We ran PBE0 on BaHgO2 in P63/mmc, No. 194 and found that its bandgap calculated with the PBE0 hybrid functional is 4.60 eV. We ran r2SCAN+U on Tl2AgMoF6 in Fm-3m and found that its formation energy from the elements is -2.16 eV atom⁻¹. When cubic ReO3 ((001)-plane biaxial strain: -1.2%) is calculated with DFT-PBEsol, the cell volume per atom is 12.9 A^3/atom. When unstrained ReO3 (Pm-3m) is measured, the volume is 13.02 Å³/atom (diffraction). When beta-K2AgF4 is calculated with r2SCAN+rVV10 (remark: the magnetic order is undecided), the maximum local moment m_max is 0.57 μB, the μ_0M_s is 0.10 T and the energy gain of the FM state over the most stable alternative spin configuration is 0.0 meV per magnetic atom. When PtRu3 in Pmmm, No. 47 is calculated with PBEsol+SOC, the density of states within about 0.2 eV of the Fermi energy is 1.013 states/eV per atom and the Fermi-surface average of vF is 4.613 10⁵ m/s. We ran DFT-HSE06 on Ba3Ho4O9 in R3 (remark: 4f levels left out) and found that its calculated direct band gap is 5.12 eV. We ran DFT-r2SCAN on CaAlSiH in P3m1, No. 156 and found that its magnetic moment is 0.00 μB per atom. We ran PET-OMAD-S (machine-learned potential) on c-BN and found that its bulk modulus K is 364 GPa. In experiments on it, the bulk modulus is 377 GPa (c-BN).